First-principles data

[r2SCAN+U] Sr2GdMoO6 (P21/c, No. 14): average atomic basin volume of strontium from Bader analysis = 16.6 Å3, average atomic basin volume of gadolinium from Bader analysis = 14.1 Å3, average atomic basin volume of molybdenum from Bader analysis = 9.3 Å3, average atomic basin volume of oxygen from Bader analysis = 14.2 Å3
[DFT (r2SCAN)] NiPd3Si4 (P21/m), (012) surface, ending in 4 Si over NiPd3: tensile surface stress τ averaged over in-plane directions = -0.3 N/m
[DFT (r2SCAN)] K4V2O5S2 (C2/m): volume per atom = 20.8 Å^3/atom
[DFT (r2SCAN)] Al2MoO6 (P42/mnm, No. 136): shear modulus of elasticity = 136 GPa, Young's modulus (Y) = 341 GPa, Poisson's ratio = 0.26, D_calc = 4.73 g/cc, bulk modulus = 232 GPa, AU = 1.1
[DFT (r2SCAN)] Ge2B2O5 (P1): E_form = -1.92 eV/atom
[r2SCAN+rVV10] La6P5Te (C2/m): shear modulus of elasticity = 45.2 GPa, Young's modulus (Y) = 113 GPa, Poisson's ratio = 0.25, D_calc = 5.40 g/cc, bulk modulus = 75.4 GPa, AU = 0.90
[DFT (r2SCAN)] UNi2Ge2 (I4/mmm, No. 139): magnetic moment per atom = 0.00 μB per atom
[r2SCAN+rVV10] CH3NH3SnCl3 (Pm, No. 6): electron occupation of the 5p subshell per tin atom = 1.2, tin 5p band centre (filled states only, valence band top at zero) = -3.69 eV, electron occupation of the 2p subshell per carbon atom = 3.1, carbon 2p band centre (filled states only, valence band top at zero) = -6.30 eV, electron occupation of the 3p subshell per chlorine atom = 5.5, chlorine 3p band centre (filled states only, valence band top at zero) = -3.10 eV
[DFT (r2SCAN)] La3Mg2Au3Sn (Amm2, No. 38): density of states at the Fermi energy including spin-orbit interaction = 0.53 per eV per atom
[DFT (r2SCAN)] Y2IrB10 (Pbam, No. 55): computed E_gap with SO coupling = 0.00 eV
[DFT (r2SCAN)] Mg2ZnWN4 (I-42m, No. 121): EFG Vzz (Mg) = -0.58 ×10²¹ V/m², Mg quadrupolar asymmetry parameter ηQ = 0.00, absolute value of eQV_zz/h at the magnesium nucleus = 2.78 MHz, highest-frequency Mg NQR line = 0.834 MHz, EFG Vzz (Zn) = 3.10 ×10²¹ V/m², Zn quadrupolar asymmetry parameter ηQ = 0.00
[DFT (r2SCAN)] YAg4Zn (C2/m, No. 12): density of states at the Fermi level = 0.37 per eV per atom
[DFT (r2SCAN)] CoRh2PtAl4 (R-3m, No. 166): on-site magnetic moment m_Co = 1.33 μ_B, on-site magnetic moment m_Rh = 0.22 μ_B, on-site magnetic moment m_Pt = 0.07 μ_B
[PET-OMat-S+D3(BJ) (machine-learned potential)] InSiTe2S (C2, No. 5), under 2 GPa: volume per atom = 25.9 Å^3/atom
[r2SCAN + SOC] LuMn2Ge2 (I4/mmm, No. 139): magneto-crystalline anisotropy energy density K_MCA = 0.57 MJ/m³, E_MAE = 0.15 meV per magnetic atom
[DFT (r2SCAN)] CaAgScF6 (P42nm, No. 102): root mean square atomic displacement (Ag, ∥ c, 298 K) = 0.124 Å, √⟨u_⊥c²⟩ of Ag at 298 K = 0.166 Å, root mean square atomic displacement (Ca, ∥ c, 298 K) = 0.105 Å, √⟨u_⊥c²⟩ of Ca at 298 K = 0.120 Å, root mean square atomic displacement (Sc, ∥ c, 298 K) = 0.100 Å, √⟨u_⊥c²⟩ of Sc at 298 K = 0.107 Å
[DFT (r2SCAN)] CsPmMo2O8 (P-3m1, No. 164) (remark: 4f levels left out): convex hull distance ΔE_hull = 42 meV per atom, D_calc = 3.73 g/cc
[DFT (LDA)] calcium hydride (CaH2) (P42/mnm, No. 136): volume per atom = 14.6 Å^3/atom; vs expt.: CaH2 (Pnma): volume 11.98 Å³/atom (diffraction)
[r2SCAN+rVV10] Fddd TiSi2(111) on Pm-3m KMgF3(100): shortest interfacial contact distance = 1.76 Å, interface dipole barrier = 1.97 eV
[r2SCAN+U] MgNiGe2O6 (P21/c, No. 14): volume per atom = 11.2 Å^3/atom
[r2SCAN+U] Ca4NiCo3Si8O24 (P1, No. 1): ⟨q_Bader⟩(Ca) = 1.64 e, ⟨q_Bader⟩(Ni) = 1.40 e, ⟨q_Bader⟩(Co) = 1.46 e, ⟨q_Bader⟩(Si) = 3.32 e, ⟨q_Bader⟩(O) = -1.62 e
[DFT (r2SCAN)] AgRhAsO6 (P-31c): bulk resistivity times mean free path along the axis where the product is largest = 46.1 ×10⁻¹⁶ Ω m², spin polarization of the current = -81 %
[DFT (r2SCAN)] Ba3ZnRu2O9 (P-3m1, No. 164), temperature: 300 K: upper cut-off frequency enclosing 50% of the integrated spectral thermal conductivity κ(ω) = 69 cm-1, upper cut-off frequency enclosing 90% of the integrated spectral thermal conductivity κ(ω) = 212 cm-1
[DFT (r2SCAN)] Sc3Ru2Si4 (C2/m, No. 12): 400–700 nm absorption cross section per volume of a sphere in water in the small-particle limit = 15 μm²/μm³, 700–1350 nm absorption cross section per volume of a sphere in water in the small-particle limit = 5.7 μm²/μm³